Computed values

Within DFT (LDA), NaGaSiO4 (I-4) is found to have a computed VBM–CBM gap of 4.16 eV. rhombohedral BaPdCuGa (R3m, rhombohedral) was studied in PET-OMAD-S (machine-learned potential), where its incompressibility equals 54 GPa. delafossite AgAlO2 (R-3m, rhombohedral) was studied in DFT-r2SCAN, where its cell volume per atom equals 11.0 A^3/atom. Experimentally, AgAlO2 (P63/mmc) has a volume of 11.09 Å³/atom (diffraction). monoclinic Cu2CoScO5 (C2/m, monoclinic) was studied in r2SCAN+U, where its ρ equals 5.21 g/cm3 and its decomposition energy (negative if stable) equals 79 meV atom⁻¹. Within r2SCAN+rVV10, fcc Cu (110) with a hexagonal Hf (0001) overlayer, fit 4 is found to have a work of separation of 3.70 J m-2, a shortest distance across the interface of 2.47 angstrom and a ΔΦ (Hf relative to Cu) of 0.0169 eV. Within r2SCAN+rVV10, monoclinic ZrO2 (110) with a fcc Au (100) overlayer is found to have a shortest distance across the interface of 2.37 angstrom and an interface dipole potential step ΔV of 0.943 eV. D03 LaMg3 (111) with an orthorhombic BaPd (010) overlayer was studied in r2SCAN+rVV10, where its work of separation equals 1.18 J m-2, its shortest distance across the interface equals 2.64 angstrom and its ΔΦ (BaPd relative to LaMg3) equals -0.25 eV. MgCN2 (I-42d) was studied in DFT-r2SCAN, where its one-dimensional rms displacement of Mg atoms at 298 K equals 0.116 angstrom, its one-dimensional rms displacement of C atoms at 298 K equals 0.114 angstrom and its one-dimensional rms displacement of N atoms at 298 K equals 0.132 angstrom.